Calculated properties

According to r²SCAN+rVV10, PbSiH2F8 (C2/m) has an energy separation between the two highest valence bands of 0.48 eV.
According to r²SCAN with HSE06 band edges, interstitial hydrogen (H_i) in double perovskite La2MgPtO6 (in the growth that favours it most) has a formation energy in the +1 charge state with the Fermi level at the valence band maximum of -0.24 eV, a formation energy in the 0 charge state with the Fermi level at the valence band maximum of 2.37 eV and a formation energy in the -1 charge state with the Fermi level at the valence band maximum of 4.51 eV.
According to r²SCAN+rVV10, BaMnS2 (P4/nmm) has a valence-band separation Ev1 − Ev2 within the VBM spin channel of 0.21 eV.
According to PBEsol+DMFT, MnWB (P4/mbm) (on the lattice of MoWB) has a maximum long-time d-shell magnetic moment in the paramagnetic phase of 1.347 μ_B, a maximum equal-time d-shell moment of 2.402 μ_B and a m*/m_band of 2.336.
At the HSE06 level, NbNi2 (P63/mmc) shows a density of states within about 0.4 eV of the Fermi energy of 0.979 states/eV per atom.
At the HSE06 level, Ca on Ga's site next to interstitial Ga in beta-Ga2O3 (C2/m) shows a (2+/0) CTL above the VBM of 3.99 eV and a (2+/0) CTL below the CBM of 0.19 eV.
At the HSE06 level, the Bi 4f7/2 core level of monoclinic SrBiO3 shows a core-electron binding energy (CEBE) measured from the VB top of 155.75 eV.
According to r2SCAN, Sc2Hf2Sn2C (I4/mmm) has a volume scaling exponent of the magnetic moment of 3.14 and a K of 99.9 GPa.
At the r²SCAN+rVV10 level, C10H10O2S2 (P2_1) shows an electron occupation of the 2p subshell per carbon atom of 2.9, a mean energy of the filled carbon 2p states measured from the valence band edge of -4.73 eV, an electron occupation of the 1s subshell per hydrogen atom of 0.7, a mean energy of the filled hydrogen 1s states measured from the valence band edge of -5.44 eV, an electron occupation of the 2p subshell per oxygen atom of 4.8 and a mean energy of the filled oxygen 2p states measured from the valence band edge of -3.49 eV.
At the r²SCAN+SOC level, hole carriers in melilite-type Y2Be2GeO7 (remark: The holes are so heavy that they may hop rather than move in bands, which the calculation assumes) shows a Seebeck coefficient S at T = 600 K and doping concentration 1e+18 cm⁻³ of 846 μV/K, a Seebeck coefficient S at T = 600 K and doping concentration 1e+19 cm⁻³ of 648 μV/K, a Seebeck coefficient S at T = 600 K and doping concentration 1e+20 cm⁻³ of 449 μV/K and a Seebeck coefficient S at T = 600 K and doping concentration 1e+21 cm⁻³ of 251 μV/K.
At the r2SCAN level, AuCuIn (I4/mmm) shows a formation energy of -0.14 eV per atom.
According to r²SCAN+rVV10 with HSE06 band edges, Ru(11-20)/1L Bi2Te3 (remark: the sheet didn't stay whole; this method failed a lab check: a barrier's change between two contacts, against spectra) has a p-type barrier height of 1.26 eV.
According to HSE06, a complex of arsenic incorporated on the silicon sublattice and vanadium incorporated on the silicon sublattice in 4H-SiC has an E_bind (energy cost of separating the pair) for p-type limit, EF = Ev of -0.47 eV, an E_bind (energy cost of separating the pair) for EF = Ev + Eg/2 of 0.07 eV, an E_bind (energy cost of separating the pair) for n-type limit, EF = Ec of 0.46 eV and an E_bind (energy cost of separating the pair) for neutral pair from neutral constituents of 1.64 eV.
At the MS-PBEl level, Cr2ZrTi2CN4 (Imm2) shows a net spin moment of 0.47 μ_B/atom.
At the r2SCAN level, LiO2 (Immm) shows a ρλ along the worst axis of 27.7 ×10⁻¹⁶ Ω m².
At the HSE06 level, the As 3d5/2 core level of Ta5As4 (I4/m) shows a binding energy EB (EF = 0) of 40.46 eV.
At the r2SCAN level, Sr2PdGa4Ge3 (P-4m2) shows a L* of 81, a CIE a* of 1, a CIE 1976 b* coordinate of 3 and a colour coordinate C* (CIELAB) of 3.
At the r²SCAN+U level, TlCuF3 (I4/mcm) shows a largest local spin moment inside an integration sphere of 0.78 μ_B and an energy of the most stable non-altermagnetic spin configuration with respect to the most stable altermagnetic one of -6.1 meV per magnetic atom.
According to r2SCAN, Pd9Ga2Bi (P4/mmm) has a calculated band-gap energy of 0.00 eV.
According to HSE06, NaGeH (P21/m) has a calculated Eg (direct) of 0.63 eV and a calculated Eg^SOC of 0.56 eV.
According to r²SCAN+rVV10, LuOAt (P4/nmm) has an average Bader charge of Lu of 2.11 e, an average Bader charge of O of -1.43 e and an average Bader charge of At of -0.68 e.
According to r²SCAN+U, Sr2YFe3O8 (P4/mmm) has an effective mass of conduction electrons within the a–b plane of 2.3 m0 and an electron effective mass me* along the c direction of 36 m0.
At the PBEsol level, BaZnO2 (R-3m) (at 2 GPa) shows an average volume per atom of 20.9 Å³ per atom. Experimentally, BaZnO2 (P3121) at ambient pressure has a volume of 16.84 Å³/atom (diffraction).
According to HSE06, Ti on Nb's site in SrBi2Nb2O9 (Cmc21) has a (1+/1-) CTL above the VBM of 1.04 eV and a (1+/1-) CTL below the CBM of 2.60 eV.